compound & symmetry & system & measured & theory & remark & result \\
\hline
C$_{13}$H$_{12}$N$_{4}$O$_{7}$ & P-1 & - & - & r²SCAN+rVV10 & - & minimum C–C interatomic distance 1.37 Å \\
Cs2RbGaF6 & C2/m & - & - & PBEsol & - & mean high-frequency relative permittivity 2.337; directionally averaged long-wavelength refractive index 1.529 \\
In$_{2}$Al$_{5}$P$_{4}$As$_{3}$ & R3m & neutral vacant arsenic site (site 3 of 3), 42-atom simulation cell & - & r²SCAN+rVV10 & - & largest atomic spin magnetic moment 0.118 Bohr magnetons \\
magnesium cadmium mercury sulfide (Mg$_{2}$CdHg$_{4}$S$_{7}$) & R3m & - & - & PBEsol & - & frequency of the lowest Γ-point optical mode (negative values denote imaginary frequencies) 16.94 1/cm \\
CdGa4Sb4S & R3m & - & - & G0W0 from r²SCAN (with r²SCAN's spin-orbit coupling added) & - & calculated spin-orbit-corrected G0W0 minimum direct gap 0.53 eV; calculated E$_{g}$,dir − E$_{g}$ (G0W0+SOC) 0.00 eV \\
β-InSe & P6$_{3}$/mmc & - & band gap 1.27 eV (300 K, optical absorption) & G0W0 with spin-orbit coupling & - & calculated band gap 1.4 eV \\
Pb2ZrSnO6 & Pmm2 & +2% biaxial strain in the (001) plane, other dimensions held & - & r²SCAN & - & E(ε) − E(0) 12.12 meV/atom; avg. in-plane stress (+ = tension) 6.519 GPa \\
YPt$_{2}$/Si (110) interface & - & - & - & r²SCAN with HSE06 band edges & this method failed its lab check & Schottky barrier to the conduction band 0.55 eV; Schottky barrier to the valence band 0.57 eV \\
junction between NaNb$_{0.25}$Sb$_{0.75}$O$_{3}$ and NaTa$_{0.5}$Sb$_{0.5}$O$_{3}$ (substrate: NaNb$_{0.25}$Sb$_{0.75}$O$_{3}$(001)) & - & - & - & a dielectric-dependent hybrid with spin–orbit coupling & - & valence-band offset (first layer minus the second layer) -0.031 eV; calculated band gap of the first layer 4.667 eV; calculated band gap of the second layer 5.521 eV \\
Ba$_{4}$CaCu$_{2}$V$_{4}$F$_{28}$ & C2 & - & - & r²SCAN+U & - & local magnetic moment on Cu -0.74 Bohr magnetons \\
osmium molybdenum rhenium oxide (OsMoRe$_{2}$O$_{12}$) & P4/mmm & - & - & r²SCAN & - & heat of formation -1.7 eV/atom \\
C$_{10}$H$_{18}$Al$_{2}$N$_{2}$O$_{12}$ & C2 & - & - & r²SCAN+rVV10 & - & absolute value of eQV_zz/h at the aluminum nucleus 4.61 MHz; frequency of the uppermost Al NQR line 1.31 MHz \\